Within HSE06, monoclinic ScOF (P21/c) is found to have a volume per atom of 11 A^3/atom. As measured, it has a volume of 11.46 Å³/atom (diffraction).
Within LDA, rock-salt SrS (+3.6% equibiaxial strain in (001)) is found to have a volume per atom of 27 A^3/atom. Experimentally, unstrained SrS (Fm-3m) has a volume of 27.26 Å³/atom (diffraction).
TmTe3 (Cmcm) was studied in optB86b-vdW, where its volume per atom equals 29 A^3/atom. When it is measured, the volume is 28.79 Å³/atom (300 K, diffraction).
Sr2FeInO5 (Ima2) was studied in r2SCAN+U, where its volume per atom equals 15 A^3/atom.
Within r2SCAN, 3C-SiC is found to have a volume per atom of 10 A^3/atom. Measurements on it find a volume of 10.35 Å³/atom (diffraction).
Within PET-OMat-S (machine-learned potential), ZrVC2 (P4/mmm) is found to have a volume per atom of 11 A^3/atom.
Within r2SCAN, LaIrSiH (P4/nmm) is found to have a volume per atom of 17 A^3/atom.
YScGaN3 (P3m1) was studied in PET-MAD-S 1.6 (machine-learned potential), where its volume per atom equals 12 A^3/atom.
Within HSE06, BaZnGeO4 (P63) is found to have a volume per atom of 16 A^3/atom.
Within r2SCAN, VWSi (F-43m) is found to have a volume per atom of 17 A^3/atom.
Sr2CoSbO6 (P-1) was studied in r2SCAN+U, where its volume per atom equals 12 A^3/atom.
KSi2N3 (P21/c) was studied in r2SCAN+rVV10, where its volume per atom equals 12 A^3/atom.
Within r2SCAN+U+rVV10, FeCl2·2H2O (Cm) is found to have a volume per atom of 13 A^3/atom. Experimentally, FeH4Cl2O2 (C2/m) has a volume of 12.06 Å³/atom (diffraction).
Within PBE, KCr2Te2 (I4/mmm) is found to have a volume per atom of 28 A^3/atom.
CdZn3Te4 (P3m1) (+1% strain applied along the [0001] axis) was studied in SevenNet-l3i5 (machine-learned potential), where its volume per atom equals 31 A^3/atom.
Within r2SCAN+rVV10, BaU2O7 (I41/amd) is found to have a volume per atom of 15 A^3/atom.
Within PET-OMat-S (machine-learned potential), TaVN (P3m1) is found to have a volume per atom of 12 A^3/atom.
Within EAM (force field), Cu3Al (Pm-3n) is found to have a volume per atom of 13 A^3/atom.
Cs2SiSb2 (Ibam) was studied in r2SCAN, where its volume per atom equals 44 A^3/atom.
SrCu2SiSe4 (I222) was studied in r2SCAN, where its volume per atom equals 24 A^3/atom.
SrMg3O4 (Pm-3m) was studied in PBEsol, where its volume per atom equals 12 A^3/atom.
Heusler ScPd2Al (Fm-3m) was studied in LDA, where its volume per atom equals 15 A^3/atom.
YPd2Si (Pnma) was studied in r2SCAN, where its volume per atom equals 18 A^3/atom.
Within PET-MAD-S 1.6 (machine-learned potential), cubic perovskite KTaO3 is found to have a volume per atom of 13 A^3/atom. As measured, it has a volume of 12.69 Å³/atom (298 K, diffraction).